Computed values

Q: What does DFT-r2SCAN give for Cu<sub>2</sub>YCa<sub>2</sub>Si<sub>2</sub>S (R-3m, #166)?
A: The cell volume per atom is 20.4 Å³/atom.

Task: estimate the r2SCAN+U result for Np<sub>2</sub>SrRb<sub>3</sub>O<sub>9</sub> (P3m1, #156).
Answer: cell volume per atom 16.9 Å³/atom

Q: What does r2SCAN+U give for Fe<sub>2</sub>LuO<sub>4</sub> (Pm, #6)?
A: The cell volume per atom is 11.2 Å³/atom.
Measurements on Fe2LuO4 (R-3m) find a volume of 12.34 Å³/atom (diffraction).

Q: What does DFT (LDA) give for aluminum monosulfide (Fmm2, #42)?
A: The cell volume per atom is 20.9 Å³/atom.

Task: estimate the SevenNet-0 (machine-learned potential) result for AuCr<sub>4</sub>GeC<sub>2</sub> (P-6m2, #187).
Answer: cell volume per atom 11.3 Å³/atom

Q: What does DFT-r2SCAN give for Cu<sub>4</sub>YLa<sub>3</sub> (P4/mmm, #123)?
A: The cell volume per atom is 23.3 Å³/atom.

Task: estimate the DFT-r2SCAN result for Cu<sub>5</sub>Zr<sub>3</sub> (Cmce, #64) (NSP calculation).
Answer: cell volume per atom 16.0 Å³/atom

Q: What does DFT-r2SCAN give for NiBiON (P4/nmm, #129)?
A: The cell volume per atom is 13.5 Å³/atom.

Q: What does DFT-r2SCAN give for TiCu<sub>4</sub>S<sub>4</sub> (I-42m, #121)?
A: The cell volume per atom is 17.2 Å³/atom.

Q: What does DFT-r2SCAN give for MoCuGe24Si32P6 (P1)?
A: The cell volume per atom is 20.9 Å³/atom.

Task: estimate the BEEF-vdW result for Ga<sub>3</sub>Nb<sub>3</sub>Ti<sub>3</sub>Zr<sub>2</sub>Hf (Cmm2, #35).
Answer: cell volume per atom 18.3 Å³/atom

Task: estimate the DFT-PBEsol result for Ir<sub>3</sub>Cd (Imm2, #44).
Answer: cell volume per atom 15.0 Å³/atom

Q: What does DFT-r2SCAN give for Sc4Ru2PdZn (R-3m)?
A: The cell volume per atom is 17.0 Å³/atom.

Task: estimate the HSEsol result for ScZr2Ir2AgSnSb2 (Imm2).
Answer: cell volume per atom 20.9 Å³/atom

Task: estimate the DFT-r2SCAN result for NdKO<sub>2</sub> (R-3m, #166).
Answer: cell volume per atom 17.7 Å³/atom

Q: What does DFT-r2SCAN give for Cu<sub>3</sub>Pd<sub>4</sub>Ta (I4/mmm, #139)?
A: The cell volume per atom is 14.0 Å³/atom.

Task: estimate the PET-MAD-S 1.6 (machine-learned potential) result for In<sub>2</sub>CuAgSe<sub>4</sub> (I-4, #82) (under 4 GPa pressure).
Answer: cell volume per atom 24.6 Å³/atom

Task: estimate the r2SCAN+D3(BJ) result for C<sub>16</sub>H<sub>12</sub>N<sub>2</sub>O<sub>8</sub>PtS<sub>4</sub> (P-1, #2).
Answer: cell volume per atom 11.1 Å³/atom
Experimentally, it has a volume of 11.49 Å³/atom (173 K, diffraction).

Task: estimate the DFT-r2SCAN result for IrRu (P-6m2, #187).
Answer: cell volume per atom 13.8 Å³/atom

Q: What does MACE-MPA-0 (machine-learned potential) give for GaInV<sub>4</sub>C<sub>2</sub> (P-3m1, #164) (2/2 superlattice)?
A: The cell volume per atom is 12.7 Å³/atom.

Task: estimate the r2SCAN+U result for Li<sub>2</sub>MnVP<sub>2</sub>O<sub>8</sub> (P2<sub>1</sub>/m, #11).
Answer: cell volume per atom 10.6 Å³/atom

Task: estimate the CHGNet 0.3.0 (machine-learned potential) result for ZnTi<sub>2</sub>N (P6<sub>3</sub>/mmc, #194).
Answer: cell volume per atom 13.2 Å³/atom

Q: What does DFT-r2SCAN give for Si<sub>3</sub>W<sub>2</sub>C<sub>2</sub>N<sub>3</sub> (R3m, #160) (under 16 GPa pressure)?
A: The cell volume per atom is 8.5 Å³/atom.

Q: What does r2SCAN+rVV10 give for Ga<sub>2</sub>SeS (P-3m1, #164)?
A: The cell volume per atom is 23.1 Å³/atom.